cubic Au3Bi (Fm-3m, cubic)
functional: DFT (r2SCAN)
lowest optical phonon at the zone centre (negative if imaginary): 30.86 cm⁻¹

trigonal HfMoN (P3m1, trigonal)
functional: PET-OMAD-S (machine-learned potential)
lowest optical phonon at the zone centre (negative if imaginary): 109.0 cm⁻¹

Janus SnSSe, +2% biaxial strain in the (0001) plane
functional: SevenNet-l3i5+D3(BJ) (machine-learned potential)
lowest optical phonon at the zone centre (negative if imaginary): 116.2 cm⁻¹

tetragonal TiMoC (I-4m2, tetragonal)
functional: DFT (r2SCAN)
lowest optical phonon at the zone centre (negative if imaginary): 154.3 cm⁻¹

cubic Ga3Li (Pm-3m, cubic)
functional: PET-OMAD-S (machine-learned potential)
lowest optical phonon at the zone centre (negative if imaginary): 90.74 cm⁻¹

CdHgTe2 (P-4m2)
functional: PET-OMAD-S (machine-learned potential)
lowest optical phonon at the zone centre (negative if imaginary): 16.91 cm⁻¹

tetragonal Ti4CN3 (P4/mmm, tetragonal)
functional: DFT (r2SCAN)
lowest optical phonon at the zone centre (negative if imaginary): 206.0 cm⁻¹

CrB-type NbB (Cmcm), +0.5% uniaxial strain along [010]
functional: DFT-PBEsol
lowest optical phonon at the zone centre (negative if imaginary): 229.5 cm⁻¹
electron-phonon coupling constant λ: 0.234
electrons' mean free path at 300 K: 16.66 nm

tetragonal WHfSi (I4mm, tetragonal)
functional: DFT-PBEsol
lowest optical phonon at the zone centre (negative if imaginary): 135.3 cm⁻¹

rhombohedral LiAlS2 (R3m, rhombohedral)
functional: PET-OMAD-S (machine-learned potential)
lowest optical phonon at the zone centre (negative if imaginary): 89.89 cm⁻¹

fluorite-type LaH2
functional: SevenNet-0 (machine-learned potential)
lowest optical phonon at the zone centre (negative if imaginary): 612.9 cm⁻¹

cubic ordered Mg0.75Cd0.25Se (P-43m, cubic)
functional: DFT-PBEsol
lowest optical phonon at the zone centre (negative if imaginary): 56.05 cm⁻¹
mean lattice thermal conductivity at 300 K: 7.101 W/(m K)
mean lattice thermal conductivity at 300 K with a single isotope of each element: 7.355 W/(m K)

rhombohedral Ba2CuO2Cl (R-3m, rhombohedral), +1.5% uniaxial strain along [0001]
functional: AM05
lowest optical phonon at the zone centre (negative if imaginary): 44.12 cm⁻¹

orthorhombic AgMg2GaS4 (Pmn2_1, orthorhombic)
functional: SevenNet-l3i5 (machine-learned potential)
lowest optical phonon at the zone centre (negative if imaginary): 39.76 cm⁻¹

trigonal YScAlN3 (P3m1, trigonal)
functional: DFT-PBEsol
lowest optical phonon at the zone centre (negative if imaginary): 146.5 cm⁻¹

hexagonal MoSiC2 (P6_3mc, hexagonal)
functional: DFT-PBEsol
lowest optical phonon at the zone centre (negative if imaginary): 76.13 cm⁻¹

rhombohedral ordered Sc0.4In0.2Al0.4N (R-3m, rhombohedral)
functional: PET-OMat-S+D3(BJ) (machine-learned potential)
lowest optical phonon at the zone centre (negative if imaginary): 100.9 cm⁻¹

fluorite-type SrCl2, +1% biaxial strain in the (110) plane
functional: DFT-PBEsol
lowest optical phonon at the zone centre (negative if imaginary): 132.8 cm⁻¹
mean lattice thermal conductivity at 300 K: 2.472 W/(m K)
mean lattice thermal conductivity at 300 K with a single isotope of each element: 2.488 W/(m K)
measured: unstrained SrCl2 (Fm-3m): thermal conductivity 2.11 W/(m K) (ceramic, 300 K, hot-pressed, impure, corrected for 3 vol% TiO2 opacifier)

hcp Cd, +1.6% uniaxial strain along [0001], other dimensions held
functional: DFT (r2SCAN)
lowest optical phonon at the zone centre (negative if imaginary): 33.11 cm⁻¹
resistivity from phonons at 300 K (in the basal plane): 15.96 μΩ cm
resistivity from phonons at 300 K (along c): 28.09 μΩ cm
electron-phonon coupling constant λ: 1.136
electrons' mean free path at 300 K: 7.103 nm
measured: unstrained Cd (P63/mmc): resistivity 6.8 μΩ cm (in the basal plane, 298 K), electron–phonon coupling constant 0.38 (by McMillan's formula, inverted McMillan formula from Tc and the Debye temperature); unstrained Cd (hcp, P63/mmc): resistivity 7.79 μΩ cm (along c, 298 K)

NaLi2As (Fm-3m)
functional: DFT (LDA)
lowest optical phonon at the zone centre (negative if imaginary): 159.6 cm⁻¹

WC-type MoP, +4.5% biaxial strain in the (10-10) plane, other dimensions held
functional: DFT-PBEsol
lowest optical phonon at the zone centre (negative if imaginary): 332.4 cm⁻¹
electron-phonon coupling constant λ: 0.326
electrons' mean free path at 300 K: 7.839 nm

TiTaNb2C4 (I-4m2)
functional: DFT (r2SCAN)
lowest optical phonon at the zone centre (negative if imaginary): 148.7 cm⁻¹

trigonal CdSnSeTe (P3m1, trigonal)
functional: PET-OMAD-S (machine-learned potential)
lowest optical phonon at the zone centre (negative if imaginary): 43.20 cm⁻¹

rhombohedral KLaS2 (R-3m, rhombohedral)
functional: DFT (LDA)
lowest optical phonon at the zone centre (negative if imaginary): 103.9 cm⁻¹

hcp Y (P6_3/mmc, hexagonal), +1% biaxial strain in the (0001) plane
functional: MEAM (force field)
lowest optical phonon at the zone centre (negative if imaginary): 98.80 cm⁻¹

trigonal ordered Sn0.5Si0.5C (P3m1, trigonal)
functional: MACE-MPA-0 (machine-learned potential)
lowest optical phonon at the zone centre (negative if imaginary): 56.45 cm⁻¹

hexagonal W2TaC3 (P-6m2, hexagonal)
functional: DFT-PBEsol
lowest optical phonon at the zone centre (negative if imaginary): 127.2 cm⁻¹
resistivity from phonons at 300 K (in the basal plane): 17.92 μΩ cm
resistivity from phonons at 300 K (along c): 73.35 μΩ cm
electron-phonon coupling constant λ: 0.375
electrons' mean free path at 300 K: 6.433 nm

RhAgCu2 (P4/mmm)
functional: DFT-PBEsol
lowest optical phonon at the zone centre (negative if imaginary): 36.97 cm⁻¹

tetragonal CoNiSn2 (P4/mmm, tetragonal)
functional: DFT (LDA)
lowest optical phonon at the zone centre (negative if imaginary): 69.80 cm⁻¹

trigonal Ga2AlP2As (P3m1, trigonal)
functional: DFT-PBEsol
lowest optical phonon at the zone centre (negative if imaginary): 66.69 cm⁻¹

tetragonal HfO2 (I4_1/amd, tetragonal), on the lattice of TiO2
functional: DFT-PBEsol
lowest optical phonon at the zone centre (negative if imaginary): -177.3 cm⁻¹
mean electronic relative permittivity: 4.275
long-wavelength refractive index (mean over directions): 2.067
measured: unstrained HfO2 (phase not stated): electronic permittivity 4 (refractive index squared), refractive index 1.95 (infrared)

rock salt TiC (Fm-3m, cubic), +0.8% biaxial strain in the (110) plane
functional: MEAM (force field)
lowest optical phonon at the zone centre (negative if imaginary): 685.2 cm⁻¹